{"compound": "wurtzite indium nitride", "system": "pressure: 6 GPa", "method": "PET-OMAD-S (machine-learned potential)", "bulk modulus [GPa]": 160, "experimental value": "InN (wurtzite, P63mc) at ambient pressure: bulk modulus = 144 GPa (X-ray diffraction)"}
{"compound": "skutterudite NiSb3", "system": "lattice fixed to that of RhSb3", "method": "DFT-r2SCAN", "lowest ω_opt(Γ) (< 0 if imaginary) [cm-1]": 66.72}
{"compound": "silver cadmium selenide Ag2CdSe2", "space_group": "P-3m1", "method": "r²SCAN+rVV10", "bulk modulus [GPa]": 72}
{"compound": "zincblende cadmium sulphide", "space_group": "F-43m", "method": "DFT-PBE", "atomic volume [Å3/atom]": 26, "experimental value": "volume = 24.81 Å³/atom (diffraction)"}
{"compound": "10^18.1 cm⁻³ Ga-doped Si–10 at.% Ge grown at a temperature of 575 °C", "method": "VASP (PBEsol with hybrid band edges)", "remark": "an upper limit", "log10 of the compensating charge density in e/cm³": 12}
{"compound": "PbCu2O2", "space_group": "C2/c", "method": "DFT-HSE06", "calculated minimum direct band gap [eV]": 1.66, "experimental value": "band gap = 1.7 eV (powder, optical measurement)"}
{"compound": "Cd3BeTe4", "space_group": "P-43m", "method": "r²SCAN+rVV10", "lowest optical phonon frequency ω_opt(Γ) [cm-1]": 36, "highest phonon frequency at Γ with the non-analytical term correction [cm-1]": 405, "reciprocal effective permittivity for polarons (1/ε∞ − 1/ε0)": 0.0372}
{"compound": "Bi2S2IBr", "space_group": "P2/c", "method": "derived from a calculation of effective masses (r²SCAN on HSE06+D3's structure, without spin-orbit coupling)", "average in-plane hole effective mass (r2SCAN) [m₀]": 0.71}
{"compound": "sodium lithium titanium oxide Na3LiTi2O6", "space_group": "C2/m", "method": "DFT-HSE06", "ΔH_f [eV/atom]": -2.6}
{"compound": "lanthanum iridium silicide LaIrSi3", "space_group": "I4mm", "system": "biaxial ε_∥ = +2%, (001) plane", "method": "DFT-PBEsol", "strain perpendicular to the (001) plane [%]": -1.542}
{"compound": "Th2O3I2", "space_group": "P-3m1", "method": "DFT-HSE06", "calculated minimum direct band gap [eV]": 4.01}
{"compound": "HgCa2TeO6", "space_group": "P-1", "method": "DFT-r2SCAN", "theoretical density [g/cm^3]": 6.15, "decomposition energy (negative if stable) [meV per atom]": 25, "cohesive energy (E_coh) [eV/atom]": 4.35}